crystal & symmetry & system & functional & result & experimental value \\
\hline
NaLaPdO3 & C2/m & - & a calculation of effective masses (r²SCAN on HSE06's structure, without spin-orbit coupling) & VB1–VB2 splitting at the VBM 0.08 eV; smallest splitting between the lowest and next conduction bands near the conduction band minimum 0.11 eV; minimum splitting between the top two valence bands near the VBM 0.03 eV & - \\
Hg3Te2I2 & I212121 & - & r²SCAN+rVV10 & ρ_calc 7.45 g/cc; decomposition energy (negative if stable) -47 meV per atom; cohesive energy per atom 1.74 eV atom⁻¹ & Hg3Te2I2 (monoclinic, C2/c): density = 7.508 g/cm³ (calculated from X-ray cell) \\
LiNi2F6 & P312 & - & r²SCAN+U & ρ_calc 4.07 g/cc & - \\
LiFeP2O7 & C2 & - & r²SCAN+U & ρ_calc 3.38 g/cc; decomposition energy (negative if stable) -29 meV per atom & - \\
Ba3CrS5 & P63/mcm & - & r2SCAN & E_f -1.86 eV atom⁻¹ & - \\
Ti5Al11 & I-4m2 & - & r2SCAN & E_f -0.45 eV atom⁻¹ & - \\
CsInBr3 & P21/c & - & r²SCAN+rVV10 & ρ_calc 4.00 g/cc; decomposition energy (negative if stable) 43 meV per atom; cohesive energy per atom 2.97 eV atom⁻¹ & - \\
zinc-blende BP & F-43m & at 10 GPa & r2SCAN & cell volume per atom 11.0 A^3/atom & BP (F-43m) at ambient pressure: volume = 11.77 Å³/atom (diffraction) \\
Cs2Cr7O16 & P-42m & - & r2SCAN & total magnetic moment per atom 0.00 μB/atom & - \\
η-Mn3N2 & - & - & r2SCAN & cell volume per atom 10.6 A^3/atom & - \\
KInSe2 & R-3m & - & HSE06 & calculated minimum direct band gap 2.26 eV & KInSe2 (C2/c): band gap = 2.71 eV (film, UV/visible spectroscopy) \\
CuB6S3 & R-3 & - & r2SCAN & ρ_calc 3.10 g/cc; cohesive energy per atom 5.17 eV atom⁻¹ & - \\